Simulation summary

alpha-germanium selenide; r2SCAN meta-GGA; valence band edge slope dE_v/dT at 300 K with fixed lattice parameters 0.08 meV/K; zero-point renormalization of the valence band maximum at fixed lattice parameters 23 meV; valence band edge shift at 300 K (fixed lattice) 36 meV
KGaAl2Br8 [R-3]; r²SCAN+rVV10; electric field gradient V$_{zz}$ at K -0.54 ×10²¹ V/m²; (V$_{xx}$ − V$_{yy}$)/V$_{zz}$ at the K site 0.00; K quadrupolar coupling magnitude 0.783 MHz; frequency of the uppermost K NQR line 0.392 MHz; electric field gradient V$_{zz}$ at Ga -0.128 ×10²¹ V/m²; (V$_{xx}$ − V$_{yy}$)/V$_{zz}$ at the Ga site 0.00
double perovskite LiLa$_{2}$NbO$_{6}$; r2SCAN meta-GGA; occupation n_2p per O atom 4.8; DOS-weighted average of E − E$_{VBM}$ over occupied O 2p states -1.60 eV
trigonal Y$_{6}$ZnGe$_{2}$S$_{14}$ [P3, trigonal]; r2SCAN meta-GGA (remark: signs depend on the cell's orientation); linear EO (Pockels) coefficient r$_{13}$ -2.10 pm/V; linear EO (Pockels) coefficient r$_{51}$ -0.62 pm/V; linear EO (Pockels) coefficient r$_{33}$ 0.43 pm/V; linear EO (Pockels) coefficient r$_{22}$ 0.28 pm/V; linear EO (Pockels) coefficient r$_{41}$ 0.05 pm/V; linear EO (Pockels) coefficient r$_{11}$ 0.00 pm/V
CaIrPdSi2 [I-4m2]; r2SCAN meta-GGA; G 61.0 GPa; E-modulus 158 GPa; Poisson's ratio σ 0.29; volumetric mass density 7.74 g/cm3; bulk modulus −V(∂P/∂V) 127 GPa; A^U 0.29
monoclinic Li$_{3}$Ca$_{2}$NpS$_{6}$ [C2/m, monoclinic]; r2SCAN meta-GGA; electron effective mass 4.30 m0
PdV2O6 [C2/c], at 300 K; r2SCAN meta-GGA; 50% thermal conductivity accumulation frequency at 100 nm grain size 76 cm^-1; 90% thermal conductivity accumulation frequency at 100 nm grain size 371 cm^-1
monoclinic HgZn$_{7}$Ta$_{8}$O$_{28}$ [C2, monoclinic]; r²SCANh; formation energy per atom -2.45 eV atom⁻¹
triclinic AcCuIrO$_{5}$ [P$\bar{1}$, triclinic]; r²SCAN+U; occupation n_3d per Cu atom 9.2; DOS-weighted average of E − E$_{VBM}$ over occupied Cu 3d states -4.05 eV; occupation n_6d per Ac atom 1.0; DOS-weighted average of E − E$_{VBM}$ over occupied Ac 6d states -3.97 eV; occupation n_5f per Ac atom 0.4; DOS-weighted average of E − E$_{VBM}$ over occupied Ac 5f states -3.58 eV
CsNa2VSe4 [I-42m]; AM05; bulk modulus B 18 GPa
γ-Ca2SiO4 [Pnma]; an estimate of Ce³⁺'s light (r²SCAN+U ΔSCF and a learned potential's force constants, scaled to measurement); est. Ce(III) 5d-to-4f transition energy in emission 2.18 eV
tetragonal mercurous iodide [I4/mmm, tetragonal], (001) in-plane biaxial strain of -2%; HSE06+D3; calculated minimum direct energy gap 2.669 eV; strain energy per atom 1.514 meV atom⁻¹; avg. in-plane stress (+ = tension) -0.448 GPa
BaMo6S8 [R-3], (10-11) surface, ending in half a plane of Ba over S; r2SCAN meta-GGA; surface relaxation Δz of the outer Ba atoms (relative to the slab center, outward positive) -0.40 Å
Ca2CrTaO6 [C2/m]; r²SCAN+U; energy above the convex hull 15 meV atom⁻¹; volumetric mass density 5.88 g/cm3; ΔE$_{f}$ with SOC -3.188 eV atom⁻¹
Al$_{0.0625}$Ga$_{0.9375}$P$_{0.1875}$Sb$_{0.8125}$–Hg$_{0.0625}$Cd$_{0.5625}$Mg$_{0.375}$Se heterointerface, coherently strained to (110)-oriented AlP$_{0.125}$Sb$_{0.875}$; HSE06 + spin-orbit coupling (remark: this method failed a lab check: barrier for electrons); conduction band discontinuity ΔE$_{c}$ (positive if higher in the second layer) -0.276 eV
orthorhombic barium yttrium oxide [Cmcm, orthorhombic]; MACE-MPA-0 (machine-learned potential); average volume per atom 16.3 Å3/atom